{"compound": "Zr4RhZn3", "space_group": "P4/mmm", "method": "r2SCAN meta-GGA", "unscreened plasma energy of free electrons [eV]": 3.10, "least unscreened plasma energy over polarisations [eV]": 2.45, "lowest plasmon [eV]": 15.11, "plasmonic quality −ε1/ε2 at 633 nm": 0.06, "sunlight absorbed by an opaque piece [%]": 43, "daylight through a 10 nm film [%]": 22}
{"compound": "HfTi4N4", "space_group": "C2/m", "method": "r2SCAN meta-GGA", "density [g/cm³]": 7.11, "energy above competing phases [meV/atom]": 53, "cohesive energy [eV/atom]": 6.68, "states at Fermi level [per eV per atom]": 0.57}
{"compound": "ScMg5Rh6", "space_group": "Cmmm", "method": "r2SCAN meta-GGA", "mean Bader basin volume (Sc) [Å³]": 9.7, "mean Bader basin volume (Mg) [Å³]": 5.2, "mean Bader basin volume (Rh) [Å³]": 24.1}
{"compound": "Sr4BiTe2Br", "space_group": "I4/mmm", "method": "r²SCAN+rVV10", "mean Bader charge (Sr) [e]": 1.46, "mean Bader charge (Bi) [e]": -1.94, "mean Bader charge (Te) [e]": -1.51, "mean Bader charge (Br) [e]": -0.90}
{"compound": "GaAl2Te3", "space_group": "C2/m", "method": "r²SCAN + spin-orbit coupling", "undoped Seebeck coefficient with scattering by density of states (900 K) [μV/K]": 61}
{"compound": "LaAu3Si", "space_group": "I4mm", "method": "r2SCAN meta-GGA", "density [g/cm³]": 12}
{"compound": "Li2ZnSiO4", "space_group": "P2_1/c", "system": "absolute temperature 600 K", "method": "r2SCAN meta-GGA", "median free path (heat carriers) [nm]": 37, "median speed (heat carriers) [km/s]": 3.5, "median lifetime (heat carriers) [ps]": 9.2}
{"compound": "Li2SnGeS4", "space_group": "Cm", "method": "DFT (PBEsol)", "volume [Å³ per atom]": 20.6}
{"compound": "AgTaS3", "space_group": "Cmcm", "lab value": "volume = 18.39 Å³/atom (diffraction)", "method": "r2SCAN meta-GGA", "volume [Å³ per atom]": 18.6}
{"compound": "MgPtSi", "space_group": "Pnma", "system": "Sb substituting for Si, 1 in 16", "method": "vdW-DF-cx", "density of states within about 0.4 eV of the Fermi level [states/eV per atom]": 0.302}
{"compound": "Cr3Si (111)", "space_group": "Pm-3n", "lab value": "Cr3Si (phase not stated): work function = 3.23 eV (1400 K, thermionic emission)", "method": "r2SCAN meta-GGA", "work function [eV]": 4.21}
{"compound": "2H-CuInO2", "space_group": "P6_3/mmc", "method": "r2SCAN meta-GGA", "electron Frohlich coupling": 0.852, "electron polaron binding [meV]": 52, "electron polaron mass [m_e]": 0.59, "hole Frohlich coupling": 2.28, "hole polaron binding [meV]": 144}